Computed values

formula & space group & system & theory & result & observed \\
\hline
4H hexagonal perovskite BaRhO$_3$ & - & double counting: following, kelvin: 600 & PBEsol+DMFT at 600 K, paramagnetic & charge gap of the paramagnetic DMFT solution 0.0 eV; DMFT mass renormalization 1.5; coefficient of the T-linear electronic heat capacity per formula unit in DMFT 22.1 mJ/(mol K²); DMFT long-time local moment along one axis in the paramagnetic state, maximum over sites 0.4 μB; max. local √⟨m_z²⟩ (DMFT) 1.38 μB & - \\
orthorhombic lithium manganese phosphide (LiMnP) & No. 62 & double counting: following, kelvin: 600 & PBEsol+DMFT at 600 K, paramagnetic & charge gap of the paramagnetic DMFT solution 0.7 eV; DMFT long-time local moment along one axis in the paramagnetic state, maximum over sites 4.3 μB; max. local √⟨m_z²⟩ (DMFT) 4.34 μB & - \\
tetragonal Ti$_5$SiBi$_2$ & No. 140 & double counting: fixed, kelvin: 600 & PBEsol+DMFT at 600 K with a fixed double counting, paramagnetic & charge gap of the paramagnetic DMFT solution 0.0 eV; DMFT mass renormalization 1.3; coefficient of the T-linear electronic heat capacity per formula unit in DMFT 21.6 mJ/(mol K²); DMFT long-time local moment along one axis in the paramagnetic state, maximum over sites 0.2 μB; max. local √⟨m_z²⟩ (DMFT) 1.70 μB & - \\
Sr2CoMoO6 & R-3 & double counting: following, kelvin: 600 & PBEsol+DMFT at 600 K, paramagnetic & charge gap of the paramagnetic DMFT solution 1.5 eV; DMFT long-time local moment along one axis in the paramagnetic state, maximum over sites 2.8 μB; max. local √⟨m_z²⟩ (DMFT) 2.85 μB & - \\
Zr2FeCoSb2 & P-4m2 & double counting: fixed, kelvin: 600 & PBEsol+DMFT at 600 K with a fixed double counting, paramagnetic & charge gap of the paramagnetic DMFT solution 0.0 eV; DMFT mass renormalization 2.3; coefficient of the T-linear electronic heat capacity per formula unit in DMFT 27.2 mJ/(mol K²); DMFT long-time local moment along one axis in the paramagnetic state, maximum over sites 1.0 μB; max. local √⟨m_z²⟩ (DMFT) 1.89 μB & - \\
Ba5Mo2Tc2O15 & P-3m1 & double counting: following, kelvin: 600 & PBEsol+DMFT at 600 K, paramagnetic & charge gap of the paramagnetic DMFT solution 1.0 eV; DMFT long-time local moment along one axis in the paramagnetic state, maximum over sites 2.5 μB; max. local √⟨m_z²⟩ (DMFT) 2.78 μB & - \\
AgV2S4 & C2/m & double counting: fixed, kelvin: 600 & PBEsol+DMFT at 600 K with a fixed double counting, paramagnetic & charge gap of the paramagnetic DMFT solution 0.0 eV; DMFT mass renormalization 2.2; coefficient of the T-linear electronic heat capacity per formula unit in DMFT 36.7 mJ/(mol K²); DMFT long-time local moment along one axis in the paramagnetic state, maximum over sites 1.0 μB; max. local √⟨m_z²⟩ (DMFT) 2.00 μB & - \\
tetragonal Mn-Zn compound Mn$_3$Zn$_2$ & No. 139 & double counting: fixed, kelvin: 600 & PBEsol+DMFT at 600 K with a fixed double counting, paramagnetic & charge gap of the paramagnetic DMFT solution 0.0 eV; DMFT long-time local moment along one axis in the paramagnetic state, maximum over sites 3.3 μB; max. local √⟨m_z²⟩ (DMFT) 3.46 μB & - \\
rhombohedral lanthanum bismuth nickel oxide (LaBiNi$_2$O$_6$) & No. 146 & double counting: following, kelvin: 600 & PBEsol+DMFT at 600 K, paramagnetic & charge gap of the paramagnetic DMFT solution 0.8 eV; DMFT long-time local moment along one axis in the paramagnetic state, maximum over sites 1.8 μB; max. local √⟨m_z²⟩ (DMFT) 1.89 μB & - \\
β-Co(OH)$_2$ & - & double counting: following, kelvin: 600 & PBEsol+DMFT at 600 K, paramagnetic & charge gap of the paramagnetic DMFT solution 4.0 eV; DMFT long-time local moment along one axis in the paramagnetic state, maximum over sites 2.9 μB; max. local √⟨m_z²⟩ (DMFT) 2.90 μB & - \\
orthorhombic TiOCl & No. 59 & u: 6.0, double counting: following, kelvin: 600 & PBEsol+DMFT at 600 K with U = 6 eV, paramagnetic & charge gap of the paramagnetic DMFT solution 1.0 eV; DMFT long-time local moment along one axis in the paramagnetic state, maximum over sites 1.0 μB; max. local √⟨m_z²⟩ (DMFT) 1.34 μB & TiOCl (orthorhombic FeOCl type, Pmmn): band gap = 2.0 eV (optical spectroscopy) \\
orthorhombic barium iron nitride (Ba$_2$FeN$_3$) & No. 64 & double counting: following, kelvin: 600 & PBEsol+DMFT at 600 K, paramagnetic & charge gap of the paramagnetic DMFT solution 0.0 eV; DMFT long-time local moment along one axis in the paramagnetic state, maximum over sites 1.6 μB; max. local √⟨m_z²⟩ (DMFT) 2.28 μB & - \\
FeCo3N & Pm-3m & double counting: fixed, kelvin: 600 & PBEsol+DMFT at 600 K with a fixed double counting, paramagnetic & charge gap of the paramagnetic DMFT solution 0.0 eV; DMFT long-time local moment along one axis in the paramagnetic state, maximum over sites 2.9 μB; max. local √⟨m_z²⟩ (DMFT) 3.00 μB & - \\
cubic Sc-Ti-Fe compound ScTiFe$_4$ & No. 216 & double counting: fixed, kelvin: 600 & PBEsol+DMFT at 600 K with a fixed double counting, paramagnetic & charge gap of the paramagnetic DMFT solution 0.0 eV; DMFT mass renormalization 2.2; coefficient of the T-linear electronic heat capacity per formula unit in DMFT 41.2 mJ/(mol K²); DMFT long-time local moment along one axis in the paramagnetic state, maximum over sites 0.9 μB; max. local √⟨m_z²⟩ (DMFT) 2.03 μB & - \\
orthorhombic strontium manganese oxide (SrMn$_2$O$_4$) & No. 40 & double counting: following, kelvin: 600 & PBEsol+DMFT at 600 K, paramagnetic & charge gap of the paramagnetic DMFT solution 1.8 eV; DMFT long-time local moment along one axis in the paramagnetic state, maximum over sites 3.9 μB; max. local √⟨m_z²⟩ (DMFT) 3.99 μB & - \\
Cs2Ti3Te6 & P-31m & double counting: fixed, kelvin: 600 & PBEsol+DMFT at 600 K with a fixed double counting, paramagnetic & charge gap of the paramagnetic DMFT solution 0.0 eV; DMFT mass renormalization 1.5; coefficient of the T-linear electronic heat capacity per formula unit in DMFT 34.5 mJ/(mol K²); DMFT long-time local moment along one axis in the paramagnetic state, maximum over sites 0.5 μB; max. local √⟨m_z²⟩ (DMFT) 1.60 μB & - \\
tetragonal sodium titanium bismuth oxide (Na$_2$Ti$_2$Bi$_2$O) & No. 139 & - & PBEsol+DMFT at 600 K with a fixed double counting, paramagnetic & charge gap of the paramagnetic DMFT solution 0.0 eV; DMFT mass renormalization 1.5; coefficient of the T-linear electronic heat capacity per formula unit in DMFT 16.1 mJ/(mol K²); max. local √⟨m_z²⟩ (DMFT) 1.58 μB; DMFT long-time local moment along one axis in the paramagnetic state, maximum over sites 0.4 μB & - \\
β-MnNi & - & double counting: fixed, kelvin: 600 & PBEsol+DMFT at 600 K with a fixed double counting, paramagnetic & charge gap of the paramagnetic DMFT solution 0.0 eV; DMFT long-time local moment along one axis in the paramagnetic state, maximum over sites 3.6 μB; max. local √⟨m_z²⟩ (DMFT) 3.77 μB & MnNi (L1_0, P4/mmm): band gap = 0 eV (a metal, no gap) \\
MgNiRh2B & P4/mbm & double counting: fixed, kelvin: 300 & PBEsol+DMFT at 300 K with a fixed double counting, paramagnetic & charge gap of the paramagnetic DMFT solution 0.0 eV; DMFT mass renormalization 2.4; coefficient of the T-linear electronic heat capacity per formula unit in DMFT 20.9 mJ/(mol K²); DMFT long-time local moment along one axis in the paramagnetic state, maximum over sites 0.5 μB; max. local √⟨m_z²⟩ (DMFT) 1.17 μB & - \\
tetragonal cesium nickel sulfide (CsNi$_2$S$_2$) & No. 139 & double counting: fixed, kelvin: 600 & PBEsol+DMFT at 600 K with a fixed double counting, paramagnetic & charge gap of the paramagnetic DMFT solution 0.0 eV; DMFT mass renormalization 1.8; coefficient of the T-linear electronic heat capacity per formula unit in DMFT 26.2 mJ/(mol K²); DMFT long-time local moment along one axis in the paramagnetic state, maximum over sites 0.3 μB; max. local √⟨m_z²⟩ (DMFT) 1.08 μB & - \\
rhombohedral lithium manganese titanium oxide (LiMn$_2$Ti$_3$O$_8$) & No. 166 & double counting: following, kelvin: 600 & PBEsol+DMFT at 600 K, paramagnetic & charge gap of the paramagnetic DMFT solution 0.0 eV; DMFT long-time local moment along one axis in the paramagnetic state, maximum over sites 4.8 μB; max. local √⟨m_z²⟩ (DMFT) 4.81 μB & - \\
hexagonal strontium manganese nitride (Sr$_3$MnN$_3$) & No. 176 & double counting: following, kelvin: 600 & PBEsol+DMFT at 600 K, paramagnetic & charge gap of the paramagnetic DMFT solution 0.0 eV; DMFT mass renormalization 3.2; coefficient of the T-linear electronic heat capacity per formula unit in DMFT 47.4 mJ/(mol K²); DMFT long-time local moment along one axis in the paramagnetic state, maximum over sites 1.8 μB; max. local √⟨m_z²⟩ (DMFT) 2.32 μB & - \\
tetragonal Co-Ni-Ga compound Co$_2$NiGa$_2$ & No. 139 & double counting: fixed, kelvin: 600 & PBEsol+DMFT at 600 K with a fixed double counting, paramagnetic & charge gap of the paramagnetic DMFT solution 0.0 eV; DMFT mass renormalization 2.6; coefficient of the T-linear electronic heat capacity per formula unit in DMFT 50.7 mJ/(mol K²); DMFT long-time local moment along one axis in the paramagnetic state, maximum over sites 0.8 μB; max. local √⟨m_z²⟩ (DMFT) 1.56 μB & - \\
cubic iron hydride (FeH$_3$) & No. 221 & - & PBEsol+DMFT at 600 K with a fixed double counting, paramagnetic & charge gap of the paramagnetic DMFT solution 0.0 eV; DMFT mass renormalization 1.8; coefficient of the T-linear electronic heat capacity per formula unit in DMFT 10.9 mJ/(mol K²); max. local √⟨m_z²⟩ (DMFT) 1.80 μB; DMFT long-time local moment along one axis in the paramagnetic state, maximum over sites 0.6 μB & - \\
NiAs-type NiTe & - & double counting: fixed, kelvin: 600 & PBEsol+DMFT at 600 K with a fixed double counting, paramagnetic & charge gap of the paramagnetic DMFT solution 0.0 eV; DMFT mass renormalization 1.4; coefficient of the T-linear electronic heat capacity per formula unit in DMFT 4.7 mJ/(mol K²); DMFT long-time local moment along one axis in the paramagnetic state, maximum over sites 0.1 μB; max. local √⟨m_z²⟩ (DMFT) 0.99 μB & - \\
tetragonal Cr-Fe-Ni compound CrFeNi$_2$ & No. 123 & j: 0.65, double counting: fixed, kelvin: 600 & PBEsol+DMFT at 600 K with J = 0.65 eV and a fixed double counting, paramagnetic & charge gap of the paramagnetic DMFT solution 0.0 eV; DMFT mass renormalization 2.3; coefficient of the T-linear electronic heat capacity per formula unit in DMFT 37.6 mJ/(mol K²); DMFT long-time local moment along one axis in the paramagnetic state, maximum over sites 1.5 μB; max. local √⟨m_z²⟩ (DMFT) 2.51 μB & - \\
Heusler Fe$_2$TiSn & No. 225 & double counting: fixed, kelvin: 600 & PBEsol+DMFT at 600 K with a fixed double counting, paramagnetic & charge gap of the paramagnetic DMFT solution 0.0 eV; DMFT mass renormalization 1.7; coefficient of the T-linear electronic heat capacity per formula unit in DMFT 2.2 mJ/(mol K²); DMFT long-time local moment along one axis in the paramagnetic state, maximum over sites 0.3 μB; max. local √⟨m_z²⟩ (DMFT) 1.75 μB & - \\
hexagonal sodium cobalt nickel arsenide (Na$_2$Co$_3$Ni$_9$As$_7$) & No. 174 & double counting: fixed, kelvin: 600 & PBEsol+DMFT at 600 K with a fixed double counting, paramagnetic & charge gap of the paramagnetic DMFT solution 0.0 eV; DMFT mass renormalization 1.6; coefficient of the T-linear electronic heat capacity per formula unit in DMFT 42.7 mJ/(mol K²); DMFT long-time local moment along one axis in the paramagnetic state, maximum over sites 0.5 μB; max. local √⟨m_z²⟩ (DMFT) 1.51 μB & - \\
orthorhombic Y-Fe-Pt compound YFe$_5$Pt$_4$ & No. 65 & double counting: fixed, kelvin: 600 & PBEsol+DMFT at 600 K with a fixed double counting, paramagnetic & charge gap of the paramagnetic DMFT solution 0.0 eV; DMFT long-time local moment along one axis in the paramagnetic state, maximum over sites 2.6 μB; max. local √⟨m_z²⟩ (DMFT) 2.80 μB & - \\
CoTaTe2 & P21/c & - & PBEsol+DMFT at 600 K with a fixed double counting, paramagnetic & charge gap of the paramagnetic DMFT solution 0.0 eV; DMFT mass renormalization 1.3; coefficient of the T-linear electronic heat capacity per formula unit in DMFT 6.9 mJ/(mol K²); max. local √⟨m_z²⟩ (DMFT) 1.43 μB; DMFT long-time local moment along one axis in the paramagnetic state, maximum over sites 0.2 μB & - \\
MgMn2Ni4Al & P4/mmm & double counting: fixed, kelvin: 600 & PBEsol+DMFT at 600 K with a fixed double counting, paramagnetic & charge gap of the paramagnetic DMFT solution 0.0 eV; DMFT long-time local moment along one axis in the paramagnetic state, maximum over sites 3.5 μB; max. local √⟨m_z²⟩ (DMFT) 3.67 μB & - \\
cubic perovskite SrCoO$_3$ & - & double counting: following, kelvin: 600 & PBEsol+DMFT at 600 K, paramagnetic & charge gap of the paramagnetic DMFT solution 0.0 eV; DMFT long-time local moment along one axis in the paramagnetic state, maximum over sites 2.0 μB; max. local √⟨m_z²⟩ (DMFT) 2.38 μB & - \\